Simulation summary

At the r²SCAN+U+rVV10 level, In2CrF5 (space group P-1) shows a V/N of 15.2 A^3/atom.
At the MACE-MPA-0 (machine-learned potential) level, HfCuPb (space group Pnma) (-1% biaxial strain in the (100) plane) (remark: doubtful: it relaxed to a cell whose proportions differ from the given one's by over 8%) shows a V/N of 19.7 A^3/atom.
At the r²SCAN+rVV10 level, ordered RbBr0.4Cl0.6 (space group C2/m) shows a V/N of 37.6 A^3/atom.
According to r²SCAN+rVV10, TiP2Se6 (space group R3) has a V/N of 25.8 A^3/atom.
At the r²SCAN+rVV10 level, Ir3Pt2P2 (space group Pmmn) shows a V/N of 14.5 A^3/atom.
At the DFT-PBEsol level, SrO2 (space group Pnma) (+1.6% biaxial strain in the (001) plane) shows a V/N of 17.2 A^3/atom. Experimentally, unstrained SrO2 (I4/mmm) has a volume of 13.76 Å³/atom (diffraction).
At the DFT-r2SCAN level, ordered Mg0.75Zn0.25Pt (space group I4/mmm) shows a V/N of 15.1 A^3/atom.
According to r²SCAN+U, LaCu3Ti4O12 (space group Im-3) has a V/N of 10.4 A^3/atom.